Computed values

BiCsF4 in P21/c, #14 by rev-vdW-DF2 → density 6.38 g/cm³, energy above competing phases 2 meV/atom
MgCoN in P-6m2 by r²SCAN → largest atomic moment 1.47 μB, magnetisation 0.00 T, lead of parallel spins over the best other order -423 meV per magnetic atom
WAg2O4 in Cc, #9 by r²SCAN → volume 13.6 Å³/atom
GaInNAs in R3m, #160 by LAK (remark: doubtful: it includes the strain energy of another functional's geometry) → formation energy 0.11 eV/atom
MnCs2F4 in I4/mmm, #139 by r2SCANh → calculated band gap 4.67 eV
Al in Fm-3m, -1.5% biaxial strain in the (001) plane by PET-MAD-S 1.6 (machine-learned potential) → energy relative to the unstrained cell 2.534 meV/atom, mean in-plane stress, positive in tension -1.812 GPa
InNi4Tm in F-43m, #216 by r²SCAN → density 10.34 g/cm³, energy above competing phases -42 meV/atom, states at Fermi level 0.75 per eV per atom
V4Mn3LaO12 in C2/m, #12 by PBE+U → density 5.34 g/cm³, states at Fermi level 0.06 per eV per atom
chalcopyrite CdGeP2 in I-42d, #122 by HSE06@PBE → calculated smallest direct gap 1.618 eV [experiment: band gap = 1.8 eV (0 K)]
LiKO in Cmce, #64, temperature: 300, carriers: electrons, doping: 19 by r²SCAN → mobility of electrons at 300 K by AMSET along the second-best axis 20 cm²/(V s), share of polar phonons in the pure crystal's scattering of electrons at 300 K 95 %, rate at which polar phonons scatter electrons in the pure crystal at 300 K 162.6 per ps, mobility with 10¹⁹ electrons per cm³ at 300 K by AMSET 36 cm²/(V s), conductivity with 10¹⁹ electrons per cm³ at 300 K by AMSET 58 S/cm, peak figure of merit with electrons at 300 K for an assumed lattice 0.07
TlNa3F6 in R3, #146, gap: HSE06, wavelength: 589, thickness: 500 by an independent-particle absorption spectrum (r2SCAN, shifted to HSE06's gap) (remark: on HSE06's gap) → absorption coefficient at 589 nm 0.00 per μm, limiting solar efficiency of a film 500 nm thick 0.0 %, refractive index at 589 nm 1.46, birefringence at 589 nm 0.007, Abbe number 48.1
Na2AuBi in Cmcm by PET-OMAD, quasi-harmonic to first order (on a structure that the potential relaxed and DFT didn't) → mean linear thermal expansion at 300 K by a learned potential 38.5 10⁻⁶/K, mean Grüneisen parameter at 300 K by a learned potential 1.76, thermal expansion along a at 300 K by a learned potential 62.9 10⁻⁶/K, thermal expansion along b at 300 K by a learned potential 11.1 10⁻⁶/K, thermal expansion along c at 300 K by a learned potential 41.6 10⁻⁶/K
V2O5 in Imm2, #44 by r²SCAN → density 3.37 g/cm³, energy above competing phases 9 meV/atom, cohesive energy 5.83 eV/atom [experiment: V2O5 (orthorhombic, Pmmn): density = 3.36 g/cm³, cohesive energy = 3802 kJ/mol, or 5.629 eV per atom (atomization energy at 0 K)]
rock salt MgO by GGA-PBEsol → calculated smallest direct gap 4.634 eV [experiment: band gap = 7.77 eV (rocksalt, 300 K)]
β-SrBr2 in Fm-3m by GGA-PBEsol → volume 32.6 Å³/atom [experiment: SrBr2 (P4/n): volume = 32.22 Å³/atom (diffraction)]
Nd6O8(O2) in C2/m by HSE (remark: 4f levels left out) → calculated least direct gap 5.43 eV